First-principles data

## GaNa3B4O9 [P21/m], (001) slab, GaO termination above 2 O, from the bulk band edges
HSE06 results
surface ionization energy: 7.7 eV

## cubic perovskite SnSrO3, (100) slab, SrO termination above SnO2, from the bulk band edges
r²SCAN results
surface ionization energy: 4.7 eV
measured: SnSrO3 (Pnma): surface ionisation energy 8.024 eV (film, 11 nm, in situ UPS)

## NH4BePO4 [Pna21], (010) slab, H termination above O, H and N, from the bulk band edges
HSE06 results
surface ionization energy: 7.6 eV

## RbPSe6 [Pca21], (110) slab, RbSe termination above 2 Se, from the bulk band edges
r2SCAN+rVV10 results
surface ionization energy: 5.4 eV

## VZrO4 [P2/c], (010) slab
r²SCAN results
surface ionization energy: 5.7 eV

## Ba2CaUO6 [P21/c], (010) surface, ending in O over O and Ba2CaUO2, from the bulk band edges
HSE06 results
surface ionization energy: 6.6 eV

## Pd2CsTe3 [R-3m], (0001) slab
r²SCAN results
surface ionization energy: 3.2 eV

## Zn2SeTe [Cm], (010) slab, d_slab = 4.1 Å
HSE06 results
surface ionization energy: 6.2 eV